Task: estimate the r²SCAN+rVV10 result for a SrZnF4 (112)/SiO2 (110) (I-42d) junction.
Answer: shortest interatomic distance across the interface 1.62 angstrom

Q: What does r²SCANh give for Li3WO3F3 [R3]?
A: The calculated E_gap is 6.0 eV.

Task: estimate the DD-r²SCANH with spin-orbit coupling result for Ga2TeS2 [I41md].
Answer: calculated E_gap 3.4 eV

Q: What does HSE06 + SOC give for holes in CaTiSi2O7 [C2]?
A: The Seebeck coefficient at 900 K and a carrier concentration of 1e+18 cm⁻³ is 816 μV/K, the Seebeck coefficient at 900 K and a carrier concentration of 1e+19 cm⁻³ is 617 μV/K, the Seebeck coefficient at 900 K and a carrier concentration of 1e+20 cm⁻³ is 419 μV/K and the Seebeck coefficient at 900 K and a carrier concentration of 1e+21 cm⁻³ is 225 μV/K.

Q: What does r²SCAN give for SrLaGaGe [Amm2]?
A: The average partial charge on strontium by Bader partitioning is 1.29 e, the average partial charge on lanthanum by Bader partitioning is 1.31 e, the average partial charge on gallium by Bader partitioning is -1.10 e and the average partial charge on germanium by Bader partitioning is -1.50 e.

Q: What does r²SCAN give for H2CdO2 [Cm] (+1% biaxial strain in the (001) plane)?
A: The a-axis length is 6.640 angstrom, the cell length b is 10.33 angstrom, the cell parameter along the c axis is 3.419 angstrom, the density is 4.837 g/cc, the mean nearest-neighbor separation is 1.230 angstrom and the distance from cadmium to the closest atom in its first coordination shell is 2.258 angstrom.
In experiments on H2CdO2 (Cm), b = 10.223 Å (X-ray diffraction, on the paper's own axes). In experiments on unstrained H2CdO2 (γ, Cm), the density is 4814 kg/m³ (293 K).

Q: What does PET-OMat-S (machine-learned potential) give for Nb2WGe2 [P4/mbm]?
A: The bulk modulus B_0 is 186 GPa.

Q: What does r²SCAN+rVV10 give for C10H12O8 [P-1, No. 2]?
A: The energy separation between the two highest valence bands is 0.02 eV.